Calculated properties

When Pb7Bi4Se13 (C2/m) is measured, the band gap is 0.29 eV (monoclinic). At the HSE06 with spin-orbit coupling level, Pb7Bi4Se13 (C2/m, No. 12) (on the r2SCAN+rVV10 structure) shows a calculated energy band gap of 0.33 eV.
According to MS2, NbVN2 (Imm2, No. 44) has a calculated energy band gap of 0.00 eV.
According to r2SCAN+U+rVV10, FeBrCl2 (Imma, No. 74) has a calculated energy band gap of 1.01 eV.
At the DFT-r2SCAN level, TiPdNiGa (F-43m) shows a calculated energy band gap of 0.00 eV.
According to r2SCAN+SOC, Ca4Cu3AuGa2 (Cm) has a calculated energy band gap of 0.00 eV.
When BaMn2As2 (I4/mmm) is measured, the band gap is 0.86 eV (single crystal, infrared transmission). According to DFT-HSE06, BaMn2As2 (I4/mmm) has a calculated energy band gap of 1.06 eV.
In experiments on SiO2 (phase not stated) at ambient pressure, the band gap is 8.8 eV. At the DFT-HSE06 level, SiO2 (C222_1, No. 20) (at 4 GPa) shows a calculated energy band gap of 7.76 eV.
At the GLLB-SC level, K2PdHg2Cl8 (C2/m, No. 12) (+1.5% biaxial strain in the (100) plane) shows a calculated energy band gap of 3.46 eV.
At the DFT-r2SCAN level, La2Sb2O7 (P1, No. 1) shows a calculated energy band gap of 2.32 eV.
At the DFT-r2SCAN level, Nb2WVSe8 (Cmmm, No. 65) shows a calculated energy band gap of 0.00 eV.
At the DFT-HSE06 level, Ca3CdF8 (Pm-3m, No. 221) shows a calculated energy band gap of 7.20 eV.
According to DFT-HSE06, HfV3N2 (Amm2) (on the lattice of HfZr3N2) has a calculated energy band gap of 0.00 eV.
At the DFT-HSE06 level, Cs2SnSe3 (C2/m, No. 12) shows a calculated energy band gap of 2.80 eV.
According to DFT-PBEsol, Y2LuAlS6 (R3, No. 146) has a calculated energy band gap of 2.09 eV.
According to DFT-HSE06, C6H10O3N2·H2O (P1, No. 1) has a calculated energy band gap of 5.95 eV.
At the DFT-HSE06 level, SiBrCl2 (C2/m, No. 12) shows a calculated energy band gap of 5.92 eV.
According to DFT-HSE06, PdSn3Bi3 (I4mm, No. 107) has a calculated energy band gap of 0.00 eV.
According to DFT-HSE06, a random alloy of Cu0.25Ag0.75AlS2 (I-42d) has a calculated energy band gap of 2.97 eV.
According to DFT-HSE06, Sn4CdSe5 (I4/m) has a calculated energy band gap of 0.25 eV.
At the DFT-PBEsol level, In4Ga3N6Sb (R3m) shows a calculated energy band gap of 0.00 eV.
According to DFT-HSE06, beta-PtI2 (P21/c) has a calculated energy band gap of 2.16 eV.
At the DFT-HSE06 level, Ba3Ti2Nb2O12 (R3m, No. 160) shows a calculated energy band gap of 3.95 eV.
According to DFT-HSE06, RbK2Au3P2 (R-3m) has a calculated energy band gap of 1.66 eV.
According to DFT-HSE06, Rb2HgCl4 (P21/m) has a calculated energy band gap of 4.08 eV.
At the DFT (LDA) level, CaTiPb2O6 (F-43m) shows a calculated energy band gap of 2.04 eV.
According to DFT-r2SCAN, SrPdIn2Ga2 (Cmc2_1, No. 36) has a calculated energy band gap of 0.00 eV.
At the HSE12s level, Rh2PtCuAl4 (C222, No. 21) shows a calculated energy band gap of 0.00 eV.
At the revM06 level, Bi3SbS3 (P2_1/m, No. 11) (+2% biaxial strain in the (100) plane) shows a calculated energy band gap of 2.23 eV.
Measurements on GeSe2 (amorphous) find an optical gap of 2.25 eV. At the GW (G0W0@r2SCAN) level, GeSe2 (Fdd2, No. 43) shows a calculated energy band gap of 2.92 eV.
According to DD-RSH-CAM, Li6NI3 (P-3m1, No. 164) has a calculated energy band gap of 3.67 eV.
According to WC, AuAlS2 (I-42d, No. 122) has a calculated energy band gap of 0.72 eV.
According to r2SCAN+rVV10, GdSnTe (P4/nmm) has a calculated energy band gap of 0.00 eV.